DFT results

AgAu5Bi (P4/mmm) | r2SCAN | permittivity at 633 nm (ε1): -16 | permittivity at 633 nm (ε2): 14
Nb3SeIBr3Cl3 (P3m1) | r2SCAN+rVV10 | nearest neighbours (Nb–Cl): 2.42 Å | nearest neighbours (Nb–Se): 2.52 Å | nearest neighbours (Nb–Br): 2.69 Å | nearest neighbours (Nb–I): 2.98 Å
melilite-type Ca2BeSi2O7, at 600 kelvin | r2SCAN | frequency below which heat is carried (50%): 89 cm-1 | frequency below which heat is carried (90%): 588 cm-1
TiNb6Rh (Cmmm) | r2SCAN | mean Bader basin volume (Ti): 11.6 Å³ | mean Bader basin volume (Nb): 17.4 Å³ | mean Bader basin volume (Rh): 21.3 Å³
CoNiSi4 (Pmmn), -3% biaxial strain in the (100) plane | MACE-MPA-0 (machine-learned potential) | energy relative to the unstrained cell: 25.61 meV/atom | mean in-plane stress, positive in tension: -10.90 GPa
Ta2N(0001) on top of Au(111), lattice match 2 | r2SCAN+rVV10 | work of separation: 4.00 J/m² | shortest distance across: 2.66 Å | contact potential: -0.277 eV
ordered Hg0.2Cd0.8Se (R3m), holes | r2SCAN + SOC (remark: The undoped crystal's own electrons and holes change the coefficient by 10 μV/K or more up to 10¹⁸ per cm³ at 600 K and up to 10¹⁹ at 900 K, and the second set's often at heavier doping and lower temperature too. Those values, of which some even have their sign reversed, hang on the gap, and on giving electrons and holes the same relaxation time. r2SCAN usually makes a gap too narrow. HSE06 gives these bands a gap of 0.86 eV) | Seebeck coefficient at 900 K (doping 1e+18 per cm³): -182 μV/K | Seebeck coefficient at 900 K (doping 1e+19 per cm³): 297 μV/K | Seebeck coefficient at 900 K (doping 1e+20 per cm³): 247 μV/K | Seebeck coefficient at 900 K (doping 1e+21 per cm³): 112 μV/K
SrPdF6 (R-3m) | WC (remark: doubtful) | hole mass (harmonic mean over directions): 4.704 m_e
α′-NaV2O5 | HSE06 | calculated band gap: 1.55 eV; vs experiment: optical gap = 0.9 eV (single crystal, 300 K, ellipsometry)
AlB2-type MgB2 | BEEF-vdW (remark: without LO-TO splitting) | highest zone-center phonon: 681 cm⁻¹
CuBSe2(101) on top of t-ZrO2(100) | r2SCAN+rVV10 | work of separation: 0.81 J/m² | shortest distance across: 1.94 Å | interface dipole: 1.04 eV
Cd4ZnO5 (I4) | r2SCAN | spontaneous polarisation: 8.1 μC/cm² | switching barrier upper bound: 0.3 meV/atom | polar well depth upper bound: 0.3 meV/atom | ideal switching field upper bound: 0.9 MV/cm | non-polar reference's energy above the crystal: 0.3 meV/atom
Mg6Sn2Si (Immm), at 600 K | r2SCAN | frequency below which heat is carried (50%): 54 cm-1 | frequency below which heat is carried (90%): 182 cm-1
CePt2Si2 (P4/nmm) | r2SCAN | sizes of spin moments (with spin-orbit coupling, Ce): 0.83 μB
Sc3MoO7 (C2221) | r2SCAN+U | magnetic moment: 0.09 μB per atom
GeS (P21/m), at 300 kelvin | r2SCAN+rVV10 | frequency below which heat is carried in 100 nm grains (50%): 62 cm-1 | frequency below which heat is carried in 100 nm grains (90%): 199 cm-1
F-43m SiGe(110) on F-43m NbRuSb(110) | r2SCAN+rVV10 | work of separation: 2.46 J/m² | shortest distance across: 2.47 Å
AgPF6 (Fm-3m), holes | r2SCAN + SOC (remark: The holes are so heavy that they may hop rather than move in bands, which the calculation assumes) | highest power factor over relaxation time (300 K): 13 ×10¹⁰ W/(m K² s) | highest power factor over relaxation time (600 K): 11 ×10¹⁰ W/(m K² s) | highest power factor over relaxation time (900 K): 8.5 ×10¹⁰ W/(m K² s)
KVO2(IO3)2 (P21/c) | r2SCAN | energy above hull: 0.0 meV/atom | cohesive energy: 3.78 eV/atom | density: 4.15 g/cm³ | formation energy with spin-orbit coupling: -1.208 eV/atom
Pd on Ga2AsSb(110) | r2SCAN with HSE06 band edges (remark: this method failed a lab check: a barrier's change between two contacts on one III–V crystal; this method failed a lab check: a barrier's change between two nitrides or other such compounds on Si or Ge) | electron barrier: 0.24 eV | hole barrier: 0.17 eV
ZrRu6Si4 (P-6m2) | r2SCAN | volume: 14.1 Å³ per atom
Sc2GeSi2 (P4/mbm) | HSE06 | calculated band gap: 0.00 eV
Mo2SeS3 (P3m1), neutral Mo vacancy | r2SCAN+rVV10 | change of the net moment by a vacancy: 0.00 μB
Fe2OSe2 (Imm2) | r2SCAN | magnetic moment: 0.00 μB per atom
CsMgMn2Cl8 (P-3) | HSE06 | calculated gap of one spin: 6.00 eV
Mg3AuZn2 (P4/mmm) | PET-OMat-S (machine-learned potential) | bulk modulus: 59 GPa
FeNi5 (P-62m) | MS-B86bl (remark: doubtful: it includes the strain energy of another functional's geometry) | formation energy: -0.03 eV per atom
Fe3Ni3Si2 (Pmmm) | r2SCAN | formation energy: -0.29 eV per atom
NaMgP (R-3m) | PBEsol | lowest optical phonon at the zone centre (negative if imaginary): 122.3 cm⁻¹ | mean lattice thermal conductivity at 300 K: 5.959 W/(m K) | lattice thermal conductivity across the c axis at 300 K: 6.752 W/(m K) | lattice thermal conductivity along the c axis at 300 K: 4.372 W/(m K) | mean lattice thermal conductivity at 300 K with a single isotope of each element: 6.001 W/(m K)
Y3Cu9Zn2 (Immm) | r2SCAN | absorption of a small sphere in water (400 to 700 nm): 23 μm²/μm³ | absorption of a small sphere in water (700 to 1350 nm): 3.8 μm²/μm³
Mo2AsP3 (Cm) | r2SCAN | calculated band gap: 0.00 eV
Hf2Ru5B4 (Pbam) | r2SCAN | mean interband ε2 from 800 to 2500 nm: 19